First-principles data

We ran r2SCAN+U on Li₆MnFe₃P₆O₂₄ (P1) and found that its calculated least direct gap is 1.70 eV.
When ErNdK₂Se₄ (P2/m) is calculated with HSE06 (remark: 4f levels left out), the calculated least direct gap is 2.63 eV.
When CoSi₃P₃ (P2₁) is calculated with r2SCAN, the calculated least direct gap is 1.61 eV. In the lab, it shows a smallest direct gap of 1.63 eV (powder, diffuse reflectance).
When TaAg₂RbBr₈ (P1̄) is calculated with r2SCAN+rVV10, the calculated least direct gap is 0.65 eV and the calculated band gap with spin-orbit coupling is 0.61 eV.
We ran HSE06 on AcPm₂Rb₃Te₆ (C2/m) (remark: 4f levels left out) and found that its calculated least direct gap is 2.59 eV.
When SnK₂SbH (P2₁/m) is calculated with r2SCAN+rVV10, the calculated least direct gap is 0.70 eV and the calculated band gap with spin-orbit coupling is 0.67 eV.
When cobaltous thiocyanate (C2/m) is calculated with HSE06, the calculated least direct gap is 1.90 eV. In experiments on it, the band gap is 3.2 eV (powder, diffuse reflectance).
When HoTbSi₂O₇ (C2) is calculated with HSE06 (remark: 4f levels left out), the calculated least direct gap is 6.52 eV.
When CuGd₄LiO₈ (Cmmm) is calculated with HSE06, the calculated least direct gap is 2.33 eV.
When GaCdSbSe (R3m) is calculated with r2SCAN+rVV10, the calculated least direct gap is 0.61 eV and the calculated band gap with spin-orbit coupling is 0.41 eV.
We ran HSE06 on TiBi₂SrO₆ (R3) and found that its calculated least direct gap is 4.08 eV, its calculated band gap with spin-orbit coupling is 3.28 eV and its calculated least direct gap with spin-orbit coupling is 3.32 eV.
When ZnNa₂Ge₂Se₆ (I4/mcm) is calculated with SCAN, the calculated least direct gap is 1.78 eV.
We ran HSE06 on CdSb₂ (Pna2₁) and found that its calculated least direct gap is 1.24 eV, its calculated band gap with spin-orbit coupling is 1.20 eV and its calculated least direct gap with spin-orbit coupling is 1.20 eV.
We ran HSE06 on Al₈Bi₂Ca₄Te₁₃ (I4̄) and found that its calculated least direct gap is 2.13 eV and its calculated band gap with spin-orbit coupling is 1.92 eV.
When CuEuSmS₃ (Pnma) is calculated with HSE06 (remark: 4f levels left out), the calculated least direct gap is 1.38 eV.
When Ca₂Cu(AsO₄)₂·2H₂O (P2₁/c) is calculated with r2SCAN, the calculated least direct gap is 1.78 eV.
We ran HSE06 on NpYNa₂Se₄ (P2/m) and found that its calculated least direct gap is 1.62 eV.
We ran HSE06 on ZnLi₂SiTe₂Se₂ (Pc) and found that its calculated least direct gap is 2.44 eV and its calculated band gap with spin-orbit coupling is 2.30 eV.
When CdAcSbO (P4/nmm) is calculated with HSE06, the calculated least direct gap is 1.23 eV, the calculated band gap with spin-orbit coupling is 0.95 eV and the calculated least direct gap with spin-orbit coupling is 0.95 eV.
We ran HSE06 on C₆H₆ONBr (P2₁) and found that its calculated least direct gap is 4.79 eV and its calculated band gap with spin-orbit coupling is 4.75 eV.
When PbMgCdO4 (Imma) is calculated with HSE06, the calculated least direct gap is 2.03 eV, the calculated band gap with spin-orbit coupling is 2.03 eV and the calculated least direct gap with spin-orbit coupling is 2.03 eV.
We ran HSE06 on FrClF₃ (I4/mmm) and found that its calculated least direct gap is 4.66 eV, its calculated band gap with spin-orbit coupling is 4.63 eV and its calculated least direct gap with spin-orbit coupling is 4.64 eV.
We ran HSE06 on Cd₂TmSbO₆ (R3) (remark: 4f levels left out) and found that its calculated least direct gap is 3.47 eV, its calculated band gap with spin-orbit coupling is 3.46 eV and its calculated least direct gap with spin-orbit coupling is 3.46 eV.
When KAsClF₃ (P1̄) is calculated with r2SCAN, the calculated least direct gap is 5.06 eV.